Crystal	Space group	experiment	Functional	Result
Na2OsVO6	No. 12	-	r²SCAN+U	ρ_calc 6.03 g/cm^3; E_hull (compound itself excluded from the hull) 47 meV atom⁻¹; density of states at the Fermi energy 0.12 per eV per atom
Ra2AuSb	No. 225	-	DFT (r2SCAN)	ρ_calc 8.39 g/cm^3; E_hull (compound itself excluded from the hull) 6 meV atom⁻¹; cohesive energy 3.23 eV/atom
YHg2	P6/mmm	a = 4.771, c = 3.536 Å (diffraction)	DFT (r2SCAN)	ρ_calc 11.30 g/cm^3; average nearest-neighbor distance 2.979 Å; unit-cell parameter a 4.870 Å; c lattice constant 3.507 Å; average Y-site bond length (14 nearest neighbors) 3.341 Å
TiO2	No. 12	TiO2 (phase not stated): cohesive energy = 6.45 eV per atom (heats of formation); TiO2 (rutile, P42/mnm): density = 4.26 g/cm³ (white pigment)	DFT (r2SCAN)	ρ_calc 3.74 g/cm^3; E_hull (compound itself excluded from the hull) 64 meV atom⁻¹; cohesive energy 6.72 eV/atom